zinc-blende ZnS, pressurized to 10 GPa by PBEsol -> Poisson's ratio (Hill average) 0.380, longitudinal speed of sound in a polycrystal 5.913 km/s, transverse speed of sound in a polycrystal 2.602 km/s, elastic Debye temperature 337.6 K [measured: ZnS (F-43m) at ambient pressure: Poisson's ratio = 0.32 (295 K, Voigt-Reuss-Hill average of measured elastic constants), transverse speed of sound = 2.776 km/s (295 K, Voigt-Reuss-Hill average of measured elastic constants); ZnS (cubic, F-43m) at ambient pressure: Debye temperature = 330 K; ZnS (β, F-43m) at ambient pressure: longitudinal speed of sound = 5.51 km/s]
Tl3TaSe4 (thallium tantalum selenide) (I-43m), (110)-oriented surface by r2SCAN+rVV10 -> surface semilocal ionisation energy 5.41 eV, surface semilocal electron affinity 2.99 eV
RbLi3F4 (P-62c) by r2SCAN -> energy of formation -3.05 eV per atom
CrVF5 (C2/c) by PBE+U -> density 3.30 g/cm³